Laboratory data

- HoSnPd2 (Fm-3m, 16 atoms per cell, diffraction): cell volume V (measured) 301.4 Å³
- Ti2InN (P63/mmc, Z = 2, powder, X-ray diffraction): cell volume V (measured) 115 Å³
- Zr6Cu7Zn16 (G phase, Mg6Cu16Si7 type, Fm-3m, 116 atoms per cell, nominal composition): cell volume V (measured) 1772 Å³
- UPd2Pb (Fm-3m, 16 atoms per cell, polycrystal, powder X-ray diffraction): cell volume V (measured) 321.4 Å³
- CuCo2S4 (spinel, Fd-3m, 56 atoms per cell): cell volume V (measured) 852.5 Å³
- Y2MoO6 (C2/c, Z = 8, diffraction): cell volume V (measured) 914.2 Å³
- Sc3Ir5B2 (P4/mbm, Z = 2, X-ray diffraction): cell volume V (measured) 276.6 Å³
- InP (cubic, F-43m, 8 atoms per cell, single crystal): cell volume V (measured) 202.3 Å³
- MgMn6Sn6 (P6/mmm, Z = 1, powder, X-ray diffraction): cell volume V (measured) 238.1 Å³
- K2Zn(CN)4 (spinel, Fd-3m, 88 atoms per cell): cell volume V (measured) 1953 Å³
- NaLuP2S6 (P-1, Z = 2, 298 K, diffraction): cell volume V (measured) 436.6 Å³
- KAgSe (P4/nmm, 6 atoms per cell, diffraction): cell volume V (measured) 155.1 Å³
- HoTiGe (P4/nmm, 6 atoms per cell, diffraction): cell volume V (measured) 122 Å³
- Gd2Ni17 (Th2Ni17 type, P63/mmc, 38 atoms per cell): cell volume V (measured) 494.8 Å³
- Ba3NbFe3Ge2O14 (P321, Z = 1, 295 K, X-ray powder diffraction): cell volume V (measured) 338 Å³
- Ni3Sn (D0_19, P63/mmc, Z = 2, phase stable below 900 C): cell volume V (measured) 103.7 Å³
- MoNiP (ordered Fe2P (C22) type, P-62m, 9 atoms per cell, X-ray diffraction): cell volume V (measured) 110.2 Å³
- MoNi4 (tetragonal, I4/m, Z = 2, X-ray diffraction): cell volume V (measured) 116.8 Å³
- Y2O2Bi (ThCr2Si2 type, I4/mmm, Z = 2, polycrystal, reduced with Y, 75 mol% purity, powder XRD Rietveld): cell volume V (measured) 197.8 Å³
- NiF2 (P42/mnm, Z = 2, diffraction): cell volume V (measured) 66.69 Å³
- Cr2SiO4 (Fddd, 56 atoms per cell, diffraction): cell volume V (measured) 610.1 Å³
- Ba2ZnMoO6 (Fm-3m, Z = 4): cell volume V (measured) 532 Å³
- Re3Se7Br7 (P31c, Z = 4, diffraction): cell volume V (measured) 1850 Å³
- BaSn2Au2 (P4/nmm, 10 atoms per cell, 273 K, diffraction): cell volume V (measured) 257.6 Å³
- Mn2O3 (Pbca, Z = 16, diffraction): cell volume V (measured) 835.3 Å³
- TaSi2 (hexagonal, P6222, Z = 3): cell volume V (measured) 130.1 Å³
- RbBr (NaCl structure, Fm-3m, 8 atoms per cell): cell volume V (measured) 322 Å³
- Tb2Si2O7 (P-1, Z = 4, diffraction): cell volume V (measured) 534.4 Å³
- FeNi2S4 (violarite, spinel type, Fd-3m, Z = 8, 298 K, X-ray diffraction): cell volume V (measured) 847.7 Å³
- GdAl2Pt5 (I4/mmm, 16 atoms per cell, polycrystal, Guinier powder X-ray diffraction): cell volume V (measured) 251.4 Å³
- ReAgO4 (I41/a, Z = 4, 297 K, diffraction): cell volume V (measured) 340.4 Å³
- Cr2CdO4 (spinel structure, Fd-3m, 56 atoms per cell): cell volume V (measured) 629.4 Å³